First-principles data

HSE06 run on Ba4CuIr2O9 in P1 finished: calculated band gap = 1.50 eV
r²SCAN+rVV10 run on CsAuPSeS2 in C2/m, absolute temperature 300 K finished: cubic-to-harmonic force ratio in percent at classical thermal displacements = 19, Γ_4ph as a percentage of Γ_total for heat-carrying phonons = 9, percent of lattice heat conduction due to interband phonon tunneling = 8
r²SCAN run on tistarite (titanium(III) oxide) finished: modulus of rigidity (G) = 96 GPa, elastic modulus = 254 GPa; vs experiment: shear modulus = 93.92 GPa (α-Al2O3 type, 300 K, Hill average of single-crystal constants, ultrasonic pulse)
r²SCAN+rVV10 run on rhombohedral cesium germanium tribromide finished: vib. free energy (50 K) = 12 meV/atom, vib. free energy (100 K) = 1 meV/atom, vib. free energy (200 K) = -37 meV/atom, vib. free energy (298 K) = -86 meV/atom, vib. free energy (600 K) = -283 meV/atom, vib. free energy (1000 K) = -604 meV/atom
rev-vdW-DF2 run on SnTeS4 in P2/m finished: volume = 23.7 Å^3/atom
r²SCAN+rVV10 run on KLi2BO3 in Pnma finished: volume = 11.4 Å^3/atom; vs experiment: volume = 11.82 Å³/atom (diffraction)
r²SCAN+rVV10 run on Li3PaNp2Te6 in C2/m finished: Pa 6d contribution to N(E_F) in states per eV per Pa atom = 0.45, Pa 5f contribution to N(E_F) in states per eV per Pa atom = 2.62, Np 6d contribution to N(E_F) in states per eV per Np atom = 0.62, Np 5f contribution to N(E_F) in states per eV per Np atom = 0.32, Te 5s contribution to N(E_F) in states per eV per Te atom = 0.005, Te 5p contribution to N(E_F) in states per eV per Te atom = 0.054
r²SCAN run on Gd2Cu2O2SeS in P4mm finished: formation energy per atom = -2.18 eV per atom
r²SCAN run on KSrReH9 in Pnma finished: small-sphere absorption in water over the 400–700 nm range = 17 μm²/μm³, small-sphere absorption in water over the 700–1350 nm range = 8.2 μm²/μm³
r²SCAN+rVV10 run on zirconium ditelluride (ZrTe2) in R-3m, +1% (0001) biaxial strain finished: calculated band gap = 0.00 eV
r²SCAN run on Hf2TaFe5B2 in P4/mbm finished: formation energy per atom = -0.29 eV per atom
r²SCAN with HSE06 band edges run on copper germanium sulfide (Cu2GeS3) in Imm2, point defect N(S), 2b site (0, 0.5, 0.26), under growth conditions most favorable to the defect finished: ΔH_f (E_F = E_VBM + E_g/2) = 2.19 eV
r²SCAN run on Ba2Mg16Ga in C2/m finished: average vacancy-set energy = 1.10 eV
r²SCAN run on AgPdSe2 in R-3m finished: width of the hyperbolic region = 0.00 eV, absorptive part ε_2 of the interband dielectric function averaged from 800 to 2500 nm = 42
r²SCAN run on LaGd(PO4)2 in I-4m2 finished: energy separation between the spin-up and spin-down valence band maxima = 0.00 eV, absolute difference between majority- and minority-spin CBM energies = 1.31 eV
HSE06 run on Rb2SrThS4 in P2/m finished: calculated band gap = 3.20 eV
r²SCAN+rVV10 with HSE06 band edges run on monoclinic LaTaO4 (001)/tetragonal CuInS2 (110) interface, fit 2 finished: valence band discontinuity ΔE_v (positive if higher in the film) = -2.71 eV, conduction band discontinuity ΔE_c (positive if higher in the film) = 1.10 eV
HSE06 with spin–orbit coupling run on Mo2TeSe2S in P3m1 finished: intrinsic carrier concentration n_i at T = 300 K = 1.5e+20 cm⁻³, intrinsic carrier concentration n_i at T = 600 K = 1.8e+20 cm⁻³, intrinsic carrier concentration n_i at T = 900 K = 2.2e+20 cm⁻³
r²SCAN run on BaAs2O6 in P6_3/mcm, absolute temperature 300 K finished: phonon thermal conductivity in the a direction inside one 100 nm grain = 11 W m⁻¹ K⁻¹, κ_L ∥ b (within one 100 nm grain) = 11 W m⁻¹ K⁻¹, c-axis κ_ph within one 100 nm crystallite = 3.9 W m⁻¹ K⁻¹
r²SCAN run on LiAgTcF6 in P-31c finished: hole effective mass in the ab plane = 14 m₀, effective mass of holes in the c direction = 10 m₀
r²SCAN run on Ba2AmIrO6 in Fm-3m finished: magnetic moment per atom = 0.40 μ_B/atom
SevenNet-l3i5 (machine-learned potential) run on Ti5Co4Ag in P4/mmm finished: elastic stiffness c44 = 42.71 GPa, Poisson's ratio (Hill) = 0.389, polycrystalline longitudinal sound velocity = 5.182 km s⁻¹, isotropic aggregate V_S = 2.208 km s⁻¹, elastic Debye temperature θ_D = 308.6 K
r²SCAN with HSE06 band edges run on RbLiHfS3 in Cmcm, point defect Hf(Li) finished: number of unpaired electrons per defect of charge +3 = 0.00, number of unpaired electrons per defect of charge +2 = 1, number of unpaired electrons per defect of charge +1 = 0.00
r²SCAN+rVV10 run on Hg2In2ClF in Pmc2_1 finished: Hg 5d orbital occupancy per atom = 10, occupied Hg 5d band centre relative to E_F = -7.04 eV, In 5s orbital occupancy per atom = 1.7, occupied In 5s band centre relative to E_F = -3.71 eV, In 5p orbital occupancy per atom = 1.1, occupied In 5p band centre relative to E_F = -4.49 eV
r²SCAN+rVV10 run on mercury sulfide (HgS) in C2/c finished: magnetic moment per atom = 0.00 μ_B/atom
r²SCAN run on CsMn(SCN)3 in P2_1/c finished: T_N = 35 K, magnetic ordering temperature in the mean-field approximation = 96 K, Curie–Weiss temperature = -92 K, magnon bandwidth = 11 meV, maximum magnon propagation speed = 7.0 km s⁻¹
r²SCAN with spin–orbit coupling run on Co5Si in Cmmm finished: μ₀M_spin = 1.51 T
r²SCAN+rVV10 run on Cs2GeCl5F in I4mm finished: bulk elastic modulus = 15 GPa
r²SCAN+rVV10 run on Ca2SbSe in C2/m finished: width of the hyperbolic region = 0.96 eV, absorptive part ε_2 of the interband dielectric function averaged from 800 to 2500 nm = 4.9
HSE06 run on NdBiO4 in P2/c (remark: 4f levels left out) finished: calculated smallest valence-to-conduction band separation at the same k-point = 2.24 eV, calculated E_g^SOC = 2.19 eV, calculated smallest direct gap including spin–orbit coupling (SOC) = 2.26 eV
r²SCAN+rVV10 run on Fm-3m NaCl(100) on C2/c CaGa4O7(110) finished: ideal work of separation = 0.811 J m⁻², shortest nearest-neighbor distance across the interface = 2.20 angstrom, dipole potential step across the interface = -0.966 eV
HSE06 run on CuHg2AlTe4 in Pmn2_1, (110) facet, CuTe termination above HgTe, from the bulk band edges finished: surface ionisation energy = 5.21 eV